Computed values

beta-lead fluoride was studied in r²SCAN+rVV10, where its cell volume per atom equals 17.1 Å³ per atom. When it is measured, the volume is 18.02 Å³/atom (diffraction).
Within DFT-r2SCAN, CoIrMnTa in Pmmm is found to have a free-carrier plasma energy without interband screening of 4.42 eV, a minimum unscreened plasma energy over polarizations of 3.72 eV, a lowest volume plasmon energy E_p of 15.89 eV, a total solar absorptance of an opaque surface of 47 %, a T_vis of a 10 nm film of 21 % and a width of the photon-energy range with hyperbolic dispersion of 0.00 eV.
BiMgRh in F4̄3m was studied in DFT-r2SCAN, where its bulk modulus K equals 92 GPa.
Within r²SCAN+U, FeO₄SnZn in Imma is found to have a ratio of bulk to shear moduli (K/G) of 4.54, a speed of sound (longitudinal) of 5.80 km/s, a shear wave velocity of 2.39 km/s, a mean sound speed of 2.71 km/s, a Debye temp. of 354 K and a κ_L,min of 1.1 W m-1 K-1.